DFT results

| compound | functional | remark | highest-frequency Γ mode without LO–TO splitting [cm⁻¹] | observed |
|---|---|---|---|---|
| hexagonal zinc(II) sulfide | GGA-PBEsol | without LO-TO splitting | 338 | ZnS (F-43m): highest zone-centre phonon 278 cm⁻¹ (at 16 K, by Raman scattering) |